Computed values

- Zn₂TeSe (space group Cm), aluminum substituting for zinc, Wyckoff site 2a, (x, y, z) = (0, 0, 0), atomic chemical potentials minimizing the defect formation energy: r2SCAN+rVV10 with HSE06 band edges formation energy with Fermi level at valence band top (charge +1) -0.87 eV, formation energy with Fermi level at valence band top (charge 0) 1.22 eV, formation energy with Fermi level at valence band top (charge -1) 4.01 eV
- Ni₂FeSn (space group Fm3̄m): DFT-r2SCAN shear modulus 45 GPa, Young's modulus 124 GPa
- alpha-alumina (space group R3̄c), O 1s photoelectron line: DFT-HSE06 binding energy from the valence band top 527.19 eV
- Ag₂SbBS₄ (space group Pmn2₁), (100) surface, top layer half a layer of Ag, then S, SbBS₂, S, 2 Ag and S: DFT-r2SCAN outer atoms move out from slab middle (Ag) -1.10 Å
- Sc6PdIn2 (space group P-62m): DFT-r2SCAN field gradient Vzz (Pd) 17.1 ×10²¹ V/m², field gradient's asymmetry (Pd) 0.00, quadrupole coupling size (Pd) 273 MHz, highest NQR line (Pd) 82.0 MHz, field gradient Vzz (In) 18.7 ×10²¹ V/m², field gradient's asymmetry (In) 0.00
- CsCl-type ScAg: DFT-r2SCAN volume 19.9 Å³/atom; vs experiment: volume = 19.86 Å³/atom (diffraction)
- AgPSe₃ (space group C2/m), electron transport: HSE06 with spin–orbit coupling highest power factor over relaxation time (with a coefficient of at least 100 microvolt per K, 300 K) 17 ×10¹⁰ W/(m K² s)
- TiIrGe (space group P-6m2), +0.75% uniaxial strain along [0001]: DFT-HSE06 (remark: without LO-TO splitting) highest zone-center phonon frequency 268 cm-1